DFT results

- LaSiAs2P [P21], temperature: 300: Boltzmann equation in r2SCAN mean lattice thermal conductivity at 300 K by the Boltzmann equation in r2SCAN 4.60 W/(m K), lattice thermal conductivity in its worst direction at 300 K by the Boltzmann equation in r2SCAN 2.74 W/(m K), ratio of the best direction's lattice thermal conductivity to the worst's at 300 K by the Boltzmann equation in r2SCAN 2.49, mean width of the phonons, as a share of their frequency, at 300 K by the Boltzmann equation in r2SCAN 0.69 %, share of the lattice thermal conductivity that is tunnelling between modes at 300 K by the Boltzmann equation in r2SCAN 2.61 %
- Na3La2NpTe6 [C2/m]: HSE calculated least direct gap 1.81 eV
- 10H-ZnS [P63mc]: r²SCAN volume at 300 K 19.73 Å³/atom, density at 300 K 4.10 g/cm³, static bulk modulus 79 GPa, bulk modulus at 0 K 77 GPa; vs experimental value: volume 19.76 Å³/atom (10-layer polytype, diffraction); ZnS (phase not stated): density 4.075 g/cm³, bulk modulus 77.6 GPa
- Mn4AuS8 [F-43m]: r²SCAN elastic constant (C11) 88.2 GPa, elastic constant (C12) 54.8 GPa, elastic constant (C44) 34.0 GPa
- triclinic O14P4PbV2 [P-1]: r2SCAN+U shifted to the HSE06 gap refractive index at 589 nm (at 41° from b) 1.75, refractive index at 589 nm (at 51° from a) 1.79, refractive index at 589 nm (at 43° from c) 1.82
- hexagonal FeTe2Y6 [P-62m]: r2SCAN + SOC spin magnetisation 0.08 T
- tetragonal CaGa2Pt2 [P4/nmm]: r²SCAN permittivity at 633 nm (ε1) -13, permittivity at 633 nm (ε2) 17
- orthorhombic Au6InMg [Amm2]: r²SCAN reflectance (450 nm) 58 %, reflectance (550 nm) 66 %, reflectance (633 nm) 83 %, reflectance (650 nm) 85 %
- YSi3N5 [P212121], Si on N's site, site 4a at 0.18 0.7 0.7, in the growth that favours it most: r2SCAN with HSE06 band edges (remark: further charges may be stable) formation energy with Fermi level at valence band top (charge +3) -1.40 eV, formation energy with Fermi level at valence band top (charge +1) 1.54 eV, formation energy with Fermi level at valence band top (charge 0) 4.54 eV, formation energy with Fermi level at valence band top (charge -1) 7.26 eV
- orthorhombic Cd2SSe2TeZn2 [Amm2]: GGA-PBEsol mean electron effective mass 0.07 m_e
- bismite (bismuth oxide): r2SCAN+rVV10 lattice thermal conductivity in its best direction at 300 K by the Boltzmann equation in r2SCAN 2.56 W/(m K)
- Li2Ni2PtO6 [C2/m]: r2SCAN+U field gradient Vzz (Li) -0.101 ×10²¹ V/m², field gradient's asymmetry (Li) 0.16, quadrupole coupling size (Li) 0.097 MHz, highest NQR line (Li) 0.049 MHz, field gradient Vzz (Ni) -3.40 ×10²¹ V/m², field gradient's asymmetry (Ni) 0.38
- In0.1875Al0.0625Ga0.75As/Al0.5Ga0.5As0.75Sb0.25 heterojunction, coherently strained to (001)-oriented GaAs: HSE06 + SOC electron barrier from the first layer into the second 0.434 eV, hole barrier from the first layer into the second -0.111 eV, calculated first layer's gap 1.12 eV, calculated second layer's gap 1.44 eV
- tetragonal Fe2Hf3Ni [P4/mmm]: HISS calculated band gap 0.00 eV
- monoclinic GeIrSe [P2_1], Cl_Se defect, site 2a at 0.34 0.26 0.94: r2SCAN with HSE06 band edges unpaired electrons (charge +1) 0.00, unpaired electrons (charge 0) 1, unpaired electrons (charge -1) 0.00
- monoclinic AgCo8NiPt2 [P2/m], -1% uniaxial strain along [010]: PBEsol+DMFT largest lasting moment of a d shell in the paramagnet 1.189 μB, largest instantaneous moment of a d shell 1.740 μB, mass enhancement of the quasiparticles 2.813